- AuCu2Bi3 in P-3m1, on the lattice of AuCu2Sn3: LDA (VWN) computed band-gap energy 0.00 eV
- monoclinic NaCr$_{3}$Se$_{5}$ (sodium chromium selenide) in Cm, #8: DFT (PBE) highest magnetic moment on any atom 2.89 μB, μ$_{0M}$ 0.55 T, energy by which FM order is favored over the best competing order 1 meV per magnetic atom
- tetragonal AlBN$_{2}$ in P$\bar{4}$m2, #115, under +1.5% shear between [001] and [100]: DFT (PBEsol) longitudinal sound velocity v$_{l}$ (polycrystalline) 12.27 km s⁻¹, polycrystalline shear wave velocity 7.319 km s⁻¹, θ$_{D}$ from elastic constants 1205 K
- orthorhombic lutetium oxide (Lu$_{2}$O$_{3}$) in Pbcn, #60: DFT (PBE) mean atomic volume 13.5 Å^3/atom [experiment: Lu2O3 (I213): volume 13.94 Å³/atom (diffraction)]
- orthorhombic FeAlMoO$_{6}$ (iron aluminum molybdenum oxide) in Immm, #71: DFT (PBE) mean atomic volume 28.3 Å^3/atom
- monoclinic BiInSbAsSeTe$_{5}$ in Pm, #6: PBEsol+D3(BJ) computed band-gap energy 0.00 eV
- NiCu2Pt in F-43m: MACE-MPA-0 (machine-learned potential) mean atomic volume 12.8 Å^3/atom
- LuOF in P4/nmm: r2SCAN+rVV10 mean atomic volume 12.8 Å^3/atom
- monoclinic NbTa$_{5}$CN$_{2}$ in Cm, #8: DFT (r2SCAN) volumetric mass density 14.21 g/cm^3, crystal binding energy relative to isolated atoms 7.95 eV/atom, DOS at the Fermi level 0.308 per eV per atom
- rhombohedral MnHfO$_{3}$ (manganese hafnium oxide) in R3c, #161: r2SCAN+U volumetric mass density 7.76 g/cm^3, energy above the convex hull of competing phases 15 meV/atom
- rhombohedral MnZnSb (manganese zinc antimonide) in R3m, #160: DFT (r2SCAN) highest magnetic moment on any atom 3.87 μB, μ$_{0M}$ 0.00 T, abs(P(E$_{F}$)) 0.0 %, energy by which FM order is favored over the best competing order -89 meV per magnetic atom
- trigonal C$_{4}$N$_{3}$Cl$_{7}$ in P3, #143: r2SCAN+D4 mean atomic volume 28.3 Å^3/atom
- bcc barium, +1.2% [111] uniaxial strain: DFT (r2SCAN) phonon-limited in-plane resistivity ρ$_{ab}$ at 300 K 25.43 micro-ohm cm, c-axis electron-phonon resistivity at 300 K 23.92 micro-ohm cm, electron-phonon coupling strength λ 0.214, mean free path l$_{e}$ of conduction electrons at 300 K 14.24 nm [experiment: unstrained Ba (Im-3m): resistivity 34.3 μΩ cm (300 K, 99.5% purity); unstrained Ba (bcc, Im-3m): resistivity 35.9 μΩ cm (293 K)]
- hexagonal WCoP$_{2}$ (tungsten cobalt phosphide) in P6$_{3}$/mmc, #194: anisotropic Eliashberg theory in PBEsol anisotropic Eliashberg T$_{c}$ 0.9 K
- La2YIn in P4/mmm: DFT (r2SCAN) magnetic moment 0.00 Bohr magnetons per atom
- orthorhombic iron oxybromide (FeOBr) in Pmmn, #59: DFT (r2SCAN) highest magnetic moment on any atom 3.71 μB, μ$_{0M}$ 0.00 T, energy by which FM order is favored over the best competing order -169 meV per magnetic atom
- monoclinic Pr$_{4}$O$_{5}$Se in Cm, #8: DFT (r2SCAN) electronic contribution to the dielectric constant 4.76, lowest zone-centre optical mode frequency 59 cm^-1, highest Γ-point phonon frequency including LO–TO splitting 545 cm^-1, mean infrared-active phonon frequency 89 cm^-1
- rhombohedral bismuth ferrite in R3c, #161, pressure: 4 GPa: SCAN maximum spin magnetic moment on a single atom 3.951 μB [experiment: BiFeO3 (rhombohedrally distorted perovskite, R3c) at ambient pressure: ordered moment 4.11 μB (single crystal, for Fe)]
- monoclinic Hf$_{3}$S$_{4}$Se$_{2}$ in C2/m, #12, 2D sheet, layer number N = 1: PET-MAD-S 1.6+D3(BJ) (machine-learned potential) cleavage energy E$_{cl}$ 0.34 J/m^2
- orthorhombic MoMgLi$_{6}$O$_{6}$F$_{2}$ in Immm, #71: DFT (r2SCAN) modulus of elasticity in shear 69 GPa, Young's modulus (Y) 169 GPa
- Rb2LiVO4 in Cmc21: r2SCAN, static, by perturbation theory zero-frequency second-order non-linear optical coefficient d of the powder 1.64 pm/V, static SHG coefficient d for parallel polarizations in the optimal direction 2.70 pm/V
- tetragonal MnFe intermetallic in P4/nmm, #129, (001) biaxial strain, ε = +1.5%: MEAM (force field) ΔE vs. the undeformed cell 3.112 meV/atom, half-trace of the in-plane stress tensor (compression negative) 2.745 GPa
- NiSnF6 in R-3: DFT (r2SCAN) formation energy -2.55 eV/atom
- orthorhombic CaPbTi$_{2}$O$_{6}$ (calcium lead titanium oxide) in Pmn2$_{1}$, #31: r2SCAN+rVV10 mean atomic volume 11.7 Å^3/atom
- tetragonal SrNi$_{2}$As$_{2}$ (strontium nickel arsenide) in I4/mmm, #139: DFT (PBEsol) volumetric mass density 6.852 g/cm^3, average nearest-neighbor distance ⟨d$_{NN}$⟩ 2.527 angstrom, unit cell dimension a 4.119 angstrom, cell parameter along the c axis 10.14 angstrom, average nearest-neighbor distance at the 16-coordinate Sr site 3.249 angstrom [experiment: a = 4.137, c = 10.188 Å (ThCr2Si2-type tetragonal, single crystal, 124 K, single-crystal x-ray diffraction)]
- orthorhombic Y$_{2}$O$_{5}$Se in Cmc2$_{1}$, #36: r2SCAN+rVV10 volumetric mass density 4.78 g/cm^3, energy above the convex hull of competing phases 16 meV/atom, crystal binding energy relative to isolated atoms 6.04 eV/atom
- monoclinic Rb$_{2}$CuHgBr$_{6}$ (rubidium copper mercury bromide) in P2$_{1}$/c, #14: r2SCAN+rVV10 magnetic moment 0.00 Bohr magnetons per atom
- monoclinic Hf$_{4}$AuZn intermetallic in C2/m, #12, (100) facet, 5.7 Å slab: DFT (PBEsol) surface energy 2.79 J/m^2
- cubic TiCu$_{2}$Pt intermetallic in Fm$\bar{3}$m, #225: DFT-LDA lowest Γ-point phonon frequency excluding acoustic modes (imaginary reported as negative) 163.5 cm^-1
- monoclinic ordered Zn$_{0.75}$Cd$_{0.25}$S$_{0.5}$Se$_{0.25}$Te$_{0.25}$ in Cm, #8, (001) biaxial strain, ε = +1.5%: DFT (PBEsol) computed band-gap energy 0.41 eV
- hexagonal barium sulfide (BaS) in P6$_{3}$/mmc, #194: HSEsol formation energy -2.31 eV/atom [experiment: BaS (Fm-3m): formation enthalpy -465 kJ/mol (293 K)]
- orthorhombic Pb$_{3}$HfTi$_{2}$O$_{9}$ (lead hafnium titanium oxide) in Cmm2, #35: PBE+U hole effective mass m$_{h}$* harmonically averaged over directions 0.534 mₑ